First-principles data

orthorhombic chromium vanadate (CrVO4) was studied in harmonic phonons in HSE06 (as a correction to r2SCAN's, with PBEsol+U's Born charges), where its lattice vibrational entropy at 298 K from HSE06 harmonic phonons equals 90.6 J/(mol K), its harmonic vibrational specific heat Cv at T = 298 K calculated with HSE06 equals 103.8 J/(mol K), its upper-to-lower edge frequency ratio of the lowest phonon band gap (HSE06, 1 if no gap) equals 1.17, its ω_max(Γ) (HSE06, no LO-TO splitting) equals 988 cm⁻¹, its largest imaginary phonon frequency (HSE06, given as negative, 0 if none) equals 0 cm⁻¹ and its lowest HSE06 optical phonon frequency at Γ (negative if imaginary) equals 170 cm⁻¹. Measurements on it find a highest zone-centre phonon of 930 cm⁻¹ (powder, Raman spectroscopy).
Within harmonic phonons in HSE06 (with PBEsol+U's Born charges), Y₃VO₆ (yttrium vanadium oxide) (space group R-3) is found to have a lattice vibrational entropy at 298 K from HSE06 harmonic phonons of 191 J/(mol K), a harmonic vibrational specific heat Cv at T = 298 K calculated with HSE06 of 198 J/(mol K), an upper-to-lower edge frequency ratio of the lowest phonon band gap (HSE06, 1 if no gap) of 1.02, an ω_max(Γ) (HSE06, no LO-TO splitting) of 644 cm⁻¹, a largest imaginary phonon frequency (HSE06, given as negative, 0 if none) of 0 cm⁻¹ and a lowest HSE06 optical phonon frequency at Γ (negative if imaginary) of 112 cm⁻¹.
Within harmonic phonons in HSE06 (as a correction to r2SCAN's, with PBEsol's Born charges), Gd₂MgPtO₆ (gadolinium magnesium platinum oxide) (space group P2₁/c) is found to have a lattice vibrational entropy at 298 K from HSE06 harmonic phonons of 202 J/(mol K), a harmonic vibrational specific heat Cv at T = 298 K calculated with HSE06 of 193 J/(mol K), an upper-to-lower edge frequency ratio of the lowest phonon band gap (HSE06, 1 if no gap) of 1.02, an ω_max(Γ) (HSE06, no LO-TO splitting) of 678 cm⁻¹, a largest imaginary phonon frequency (HSE06, given as negative, 0 if none) of 0 cm⁻¹ and a lowest HSE06 optical phonon frequency at Γ (negative if imaginary) of 77 cm⁻¹.
Within harmonic phonons in HSE06 (as a correction to r2SCAN's), Lu₂MoO₆ (lutetium molybdenum oxide) (space group C2/c) is found to have a lattice vibrational entropy at 298 K from HSE06 harmonic phonons of 189.9 J/(mol K), a harmonic vibrational specific heat Cv at T = 298 K calculated with HSE06 of 171.0 J/(mol K), an upper-to-lower edge frequency ratio of the lowest phonon band gap (HSE06, 1 if no gap) of 1.11, an ω_max(Γ) (HSE06, no LO-TO splitting) of 908 cm⁻¹, a largest imaginary phonon frequency (HSE06, given as negative, 0 if none) of 0 cm⁻¹ and a lowest HSE06 optical phonon frequency at Γ (negative if imaginary) of 68 cm⁻¹.
AgSrTeF (space group P4/nmm) was studied in harmonic phonons in HSE06 (as a correction to r2SCAN's), where its lattice vibrational entropy at 298 K from HSE06 harmonic phonons equals 167.6 J/(mol K), its harmonic vibrational specific heat Cv at T = 298 K calculated with HSE06 equals 96.0 J/(mol K), its upper-to-lower edge frequency ratio of the lowest phonon band gap (HSE06, 1 if no gap) equals 1.09, its ω_max(Γ) (HSE06, no LO-TO splitting) equals 254 cm⁻¹, its largest imaginary phonon frequency (HSE06, given as negative, 0 if none) equals 0 cm⁻¹ and its lowest HSE06 optical phonon frequency at Γ (negative if imaginary) equals 54 cm⁻¹.
antifluorite Li2Se (space group Fm-3m) was studied in harmonic phonons in HSE06 (as a correction to r2SCAN's), where its lattice vibrational entropy at 298 K from HSE06 harmonic phonons equals 75.3 J/(mol K), its harmonic vibrational specific heat Cv at T = 298 K calculated with HSE06 equals 65.4 J/(mol K), its upper-to-lower edge frequency ratio of the lowest phonon band gap (HSE06, 1 if no gap) equals 1.52, its ω_max(Γ) (HSE06, no LO-TO splitting) equals 348 cm⁻¹, its largest imaginary phonon frequency (HSE06, given as negative, 0 if none) equals 0 cm⁻¹ and its lowest HSE06 optical phonon frequency at Γ (negative if imaginary) equals 280 cm⁻¹. Measurements on it find a standard entropy of 71.2 J/(mol K) (298 K) and a heat capacity of 71.47 J/(mol K) (298.15 K).
barium yttrium oxide (BaY₂O₄) (space group Pnma) was studied in harmonic phonons in HSE06 (as a correction to r2SCAN's), where its lattice vibrational entropy at 298 K from HSE06 harmonic phonons equals 165.9 J/(mol K), its harmonic vibrational specific heat Cv at T = 298 K calculated with HSE06 equals 147.7 J/(mol K), its upper-to-lower edge frequency ratio of the lowest phonon band gap (HSE06, 1 if no gap) equals 1.05, its ω_max(Γ) (HSE06, no LO-TO splitting) equals 579 cm⁻¹, its largest imaginary phonon frequency (HSE06, given as negative, 0 if none) equals 0 cm⁻¹ and its lowest HSE06 optical phonon frequency at Γ (negative if imaginary) equals 54 cm⁻¹.
Within harmonic phonons in HSE06 (with PBEsol+U's Born charges), YVO3 (space group Pnma) is found to have a lattice vibrational entropy at 298 K from HSE06 harmonic phonons of 88.5 J/(mol K), a harmonic vibrational specific heat Cv at T = 298 K calculated with HSE06 of 95.5 J/(mol K), an upper-to-lower edge frequency ratio of the lowest phonon band gap (HSE06, 1 if no gap) of 1.09, an ω_max(Γ) (HSE06, no LO-TO splitting) of 695 cm⁻¹, a largest imaginary phonon frequency (HSE06, given as negative, 0 if none) of 0 cm⁻¹ and a lowest HSE06 optical phonon frequency at Γ (negative if imaginary) of 117 cm⁻¹.
Within harmonic phonons in HSE06 (as a correction to r2SCAN's), Zn2SeS (space group P-4m2) is found to have a lattice vibrational entropy at 298 K from HSE06 harmonic phonons of 131.2 J/(mol K), a harmonic vibrational specific heat Cv at T = 298 K calculated with HSE06 of 92.4 J/(mol K), an upper-to-lower edge frequency ratio of the lowest phonon band gap (HSE06, 1 if no gap) of 1.1, an ω_max(Γ) (HSE06, no LO-TO splitting) of 282 cm⁻¹, a largest imaginary phonon frequency (HSE06, given as negative, 0 if none) of 0 cm⁻¹ and a lowest HSE06 optical phonon frequency at Γ (negative if imaginary) of 83 cm⁻¹.
X2-scandium oxyorthosilicate (Sc2SiO5) (space group C2/c) was studied in harmonic phonons in HSE06 (as a correction to r2SCAN's), where its lattice vibrational entropy at 298 K from HSE06 harmonic phonons equals 124.8 J/(mol K), its harmonic vibrational specific heat Cv at T = 298 K calculated with HSE06 equals 137.6 J/(mol K), its upper-to-lower edge frequency ratio of the lowest phonon band gap (HSE06, 1 if no gap) equals 1.18, its ω_max(Γ) (HSE06, no LO-TO splitting) equals 1025 cm⁻¹, its largest imaginary phonon frequency (HSE06, given as negative, 0 if none) equals 0 cm⁻¹ and its lowest HSE06 optical phonon frequency at Γ (negative if imaginary) equals 121 cm⁻¹.
Within harmonic phonons in HSE06 (as a correction to r2SCAN's), ZnTiN2 (space group Pna21) is found to have a lattice vibrational entropy at 298 K from HSE06 harmonic phonons of 70.8 J/(mol K), a harmonic vibrational specific heat Cv at T = 298 K calculated with HSE06 of 72.8 J/(mol K), an upper-to-lower edge frequency ratio of the lowest phonon band gap (HSE06, 1 if no gap) of 1.14, an ω_max(Γ) (HSE06, no LO-TO splitting) of 797 cm⁻¹, a largest imaginary phonon frequency (HSE06, given as negative, 0 if none) of 0 cm⁻¹ and a lowest HSE06 optical phonon frequency at Γ (negative if imaginary) of 127 cm⁻¹.
α-Ga2O3 (space group R-3c) was studied in harmonic phonons in HSE06 (as a correction to r2SCAN's), where its lattice vibrational entropy at 298 K from HSE06 harmonic phonons equals 81.5 J/(mol K), its harmonic vibrational specific heat Cv at T = 298 K calculated with HSE06 equals 92.0 J/(mol K), its upper-to-lower edge frequency ratio of the lowest phonon band gap (HSE06, 1 if no gap) equals 1, its ω_max(Γ) (HSE06, no LO-TO splitting) equals 708 cm⁻¹, its largest imaginary phonon frequency (HSE06, given as negative, 0 if none) equals 0 cm⁻¹ and its lowest HSE06 optical phonon frequency at Γ (negative if imaginary) equals 158 cm⁻¹. In experiments on Ga2O3 (C2/m), the standard entropy is 84.78 J/(mol K) (298 K). In experiments on Ga2O3 (corundum, R-3c), the highest zone-centre phonon is 686.7 cm⁻¹ (film, Raman scattering). In experiments on Ga2O3 (monoclinic, C2/m), the heat capacity is 92.11 J/(mol K) (298 K).
Within harmonic phonons in HSE06 (as a correction to r2SCAN's), Cd2GeO4 (space group R-3) (remark: relaxed again to a volume 11% larger than its try's) is found to have a lattice vibrational entropy at 298 K from HSE06 harmonic phonons of 177.1 J/(mol K), a harmonic vibrational specific heat Cv at T = 298 K calculated with HSE06 of 135.8 J/(mol K), an upper-to-lower edge frequency ratio of the lowest phonon band gap (HSE06, 1 if no gap) of 1.11, an ω_max(Γ) (HSE06, no LO-TO splitting) of 796 cm⁻¹, a largest imaginary phonon frequency (HSE06, given as negative, 0 if none) of 0 cm⁻¹ and a lowest HSE06 optical phonon frequency at Γ (negative if imaginary) of 37 cm⁻¹.
Within harmonic phonons in HSE06 (as a correction to r2SCAN's, with PBEsol+U's Born charges), Ca₂MnTiO₆ (calcium manganese titanium oxide) (space group P2₁/c) is found to have a lattice vibrational entropy at 298 K from HSE06 harmonic phonons of 175 J/(mol K), a harmonic vibrational specific heat Cv at T = 298 K calculated with HSE06 of 191 J/(mol K), an upper-to-lower edge frequency ratio of the lowest phonon band gap (HSE06, 1 if no gap) of 1.25, an ω_max(Γ) (HSE06, no LO-TO splitting) of 828 cm⁻¹, a largest imaginary phonon frequency (HSE06, given as negative, 0 if none) of 0 cm⁻¹ and a lowest HSE06 optical phonon frequency at Γ (negative if imaginary) of 141 cm⁻¹.
Within harmonic phonons in HSE06 (as a correction to r2SCAN's), Ag₃TaS₄ (silver tantalum sulfide) (space group P-43m) is found to have a lattice vibrational entropy at 298 K from HSE06 harmonic phonons of 300.0 J/(mol K), a harmonic vibrational specific heat Cv at T = 298 K calculated with HSE06 of 183.2 J/(mol K), an upper-to-lower edge frequency ratio of the lowest phonon band gap (HSE06, 1 if no gap) of 1.34, an ω_max(Γ) (HSE06, no LO-TO splitting) of 413 cm⁻¹, a largest imaginary phonon frequency (HSE06, given as negative, 0 if none) of 0 cm⁻¹ and a lowest HSE06 optical phonon frequency at Γ (negative if imaginary) of 42 cm⁻¹.
AlAsO4 (space group P3221) was studied in harmonic phonons in HSE06 (as a correction to r2SCAN's), where its lattice vibrational entropy at 298 K from HSE06 harmonic phonons equals 105.6 J/(mol K), its harmonic vibrational specific heat Cv at T = 298 K calculated with HSE06 equals 99.6 J/(mol K), its upper-to-lower edge frequency ratio of the lowest phonon band gap (HSE06, 1 if no gap) equals 1.1, its ω_max(Γ) (HSE06, no LO-TO splitting) equals 1050 cm⁻¹, its largest imaginary phonon frequency (HSE06, given as negative, 0 if none) equals 0 cm⁻¹ and its lowest HSE06 optical phonon frequency at Γ (negative if imaginary) equals 46 cm⁻¹.
Sr6ScAl(BO3)6 (space group R-3) was studied in harmonic phonons in HSE06 (as a correction to r2SCAN's), where its lattice vibrational entropy at 298 K from HSE06 harmonic phonons equals 560 J/(mol K), its harmonic vibrational specific heat Cv at T = 298 K calculated with HSE06 equals 531 J/(mol K), its upper-to-lower edge frequency ratio of the lowest phonon band gap (HSE06, 1 if no gap) equals 1.2, its ω_max(Γ) (HSE06, no LO-TO splitting) equals 1358 cm⁻¹, its largest imaginary phonon frequency (HSE06, given as negative, 0 if none) equals 0 cm⁻¹ and its lowest HSE06 optical phonon frequency at Γ (negative if imaginary) equals 100 cm⁻¹.
alpha-strontium metasilicate (SrSiO3) was studied in harmonic phonons in HSE06 (as a correction to r2SCAN's), where its lattice vibrational entropy at 298 K from HSE06 harmonic phonons equals 96.5 J/(mol K), its harmonic vibrational specific heat Cv at T = 298 K calculated with HSE06 equals 87.0 J/(mol K), its upper-to-lower edge frequency ratio of the lowest phonon band gap (HSE06, 1 if no gap) equals 1.06, its ω_max(Γ) (HSE06, no LO-TO splitting) equals 1156 cm⁻¹, its largest imaginary phonon frequency (HSE06, given as negative, 0 if none) equals 0 cm⁻¹ and its lowest HSE06 optical phonon frequency at Γ (negative if imaginary) equals 86 cm⁻¹. As measured, it has a standard entropy of 23 cal/(mol K) (298 K) and a heat capacity of 88.5 J/(mol K) (298 K).
Within harmonic phonons in HSE06 (as a correction to r2SCAN's), MgHfO3 (space group R3c) is found to have a lattice vibrational entropy at 298 K from HSE06 harmonic phonons of 88.5 J/(mol K), a harmonic vibrational specific heat Cv at T = 298 K calculated with HSE06 of 94.5 J/(mol K), an upper-to-lower edge frequency ratio of the lowest phonon band gap (HSE06, 1 if no gap) of 1.33, an ω_max(Γ) (HSE06, no LO-TO splitting) of 767 cm⁻¹, a largest imaginary phonon frequency (HSE06, given as negative, 0 if none) of 0 cm⁻¹ and a lowest HSE06 optical phonon frequency at Γ (negative if imaginary) of 160 cm⁻¹.
Ca₂Zr₃O₈ (calcium zirconium oxide) (space group C2/m) was studied in harmonic phonons in HSE06 (as a correction to r2SCAN's), where its lattice vibrational entropy at 298 K from HSE06 harmonic phonons equals 247 J/(mol K), its harmonic vibrational specific heat Cv at T = 298 K calculated with HSE06 equals 252 J/(mol K), its upper-to-lower edge frequency ratio of the lowest phonon band gap (HSE06, 1 if no gap) equals 1, its ω_max(Γ) (HSE06, no LO-TO splitting) equals 654 cm⁻¹, its largest imaginary phonon frequency (HSE06, given as negative, 0 if none) equals 0 cm⁻¹ and its lowest HSE06 optical phonon frequency at Γ (negative if imaginary) equals 113 cm⁻¹.
Within harmonic phonons in HSE06 (as a correction to r2SCAN's), SrRh2O4 (space group P21/m) is found to have a lattice vibrational entropy at 298 K from HSE06 harmonic phonons of 124.6 J/(mol K), a harmonic vibrational specific heat Cv at T = 298 K calculated with HSE06 of 130.2 J/(mol K), an upper-to-lower edge frequency ratio of the lowest phonon band gap (HSE06, 1 if no gap) of 1.16, an ω_max(Γ) (HSE06, no LO-TO splitting) of 626 cm⁻¹, a largest imaginary phonon frequency (HSE06, given as negative, 0 if none) of 0 cm⁻¹ and a lowest HSE06 optical phonon frequency at Γ (negative if imaginary) of 97 cm⁻¹.
Within harmonic phonons in HSE06 (with PBEsol+U's Born charges), Ni2V4O9 (space group Cc) is found to have a lattice vibrational entropy at 298 K from HSE06 harmonic phonons of 240 J/(mol K), a harmonic vibrational specific heat Cv at T = 298 K calculated with HSE06 of 279 J/(mol K), an upper-to-lower edge frequency ratio of the lowest phonon band gap (HSE06, 1 if no gap) of 1.07, an ω_max(Γ) (HSE06, no LO-TO splitting) of 831 cm⁻¹, a largest imaginary phonon frequency (HSE06, given as negative, 0 if none) of 0 cm⁻¹ and a lowest HSE06 optical phonon frequency at Γ (negative if imaginary) of 105 cm⁻¹.
hexagonal GaYO₃ (space group P6₃cm) was studied in harmonic phonons in HSE06 (as a correction to r2SCAN's), where its lattice vibrational entropy at 298 K from HSE06 harmonic phonons equals 92.0 J/(mol K), its harmonic vibrational specific heat Cv at T = 298 K calculated with HSE06 equals 97.0 J/(mol K), its upper-to-lower edge frequency ratio of the lowest phonon band gap (HSE06, 1 if no gap) equals 1.01, its ω_max(Γ) (HSE06, no LO-TO splitting) equals 727 cm⁻¹, its largest imaginary phonon frequency (HSE06, given as negative, 0 if none) equals 0 cm⁻¹ and its lowest HSE06 optical phonon frequency at Γ (negative if imaginary) equals 103 cm⁻¹.
Within harmonic phonons in HSE06 (as a correction to r2SCAN's, with PBEsol+U's Born charges), orthorhombic LaFeO3 (space group Pnma) is found to have a lattice vibrational entropy at 298 K from HSE06 harmonic phonons of 108.5 J/(mol K), a harmonic vibrational specific heat Cv at T = 298 K calculated with HSE06 of 101.5 J/(mol K), an upper-to-lower edge frequency ratio of the lowest phonon band gap (HSE06, 1 if no gap) of 1.1, an ω_max(Γ) (HSE06, no LO-TO splitting) of 678 cm⁻¹, a largest imaginary phonon frequency (HSE06, given as negative, 0 if none) of 0 cm⁻¹ and a lowest HSE06 optical phonon frequency at Γ (negative if imaginary) of 85 cm⁻¹. In the lab, LaFeO3 (Pnma) shows a highest zone-centre phonon of 642 cm⁻¹ (at 80 K, by Raman scattering, on a powder).
clinoenstatite-type magnesium metagermanate (MgGeO3) was studied in harmonic phonons in HSE06 (as a correction to r2SCAN's), where its lattice vibrational entropy at 298 K from HSE06 harmonic phonons equals 78.5 J/(mol K), its harmonic vibrational specific heat Cv at T = 298 K calculated with HSE06 equals 88.5 J/(mol K), its upper-to-lower edge frequency ratio of the lowest phonon band gap (HSE06, 1 if no gap) equals 1.02, its ω_max(Γ) (HSE06, no LO-TO splitting) equals 867 cm⁻¹, its largest imaginary phonon frequency (HSE06, given as negative, 0 if none) equals 0 cm⁻¹ and its lowest HSE06 optical phonon frequency at Γ (negative if imaginary) equals 119 cm⁻¹. In the lab, MgGeO3 (C2/c) shows a highest zone-centre phonon of 859 cm⁻¹ (powder, micro-Raman spectroscopy). In the lab, MgGeO3 (phase not stated) shows a standard entropy of 70.5 J/(mol K) (298 K).
Within harmonic phonons in HSE06 (as a correction to r2SCAN's), nordenskiöldine (CaSnB₂O₆) is found to have a lattice vibrational entropy at 298 K from HSE06 harmonic phonons of 147 J/(mol K), a harmonic vibrational specific heat Cv at T = 298 K calculated with HSE06 of 156 J/(mol K), an upper-to-lower edge frequency ratio of the lowest phonon band gap (HSE06, 1 if no gap) of 1.16, an ω_max(Γ) (HSE06, no LO-TO splitting) of 1261 cm⁻¹, a largest imaginary phonon frequency (HSE06, given as negative, 0 if none) of 0 cm⁻¹ and a lowest HSE06 optical phonon frequency at Γ (negative if imaginary) of 174 cm⁻¹.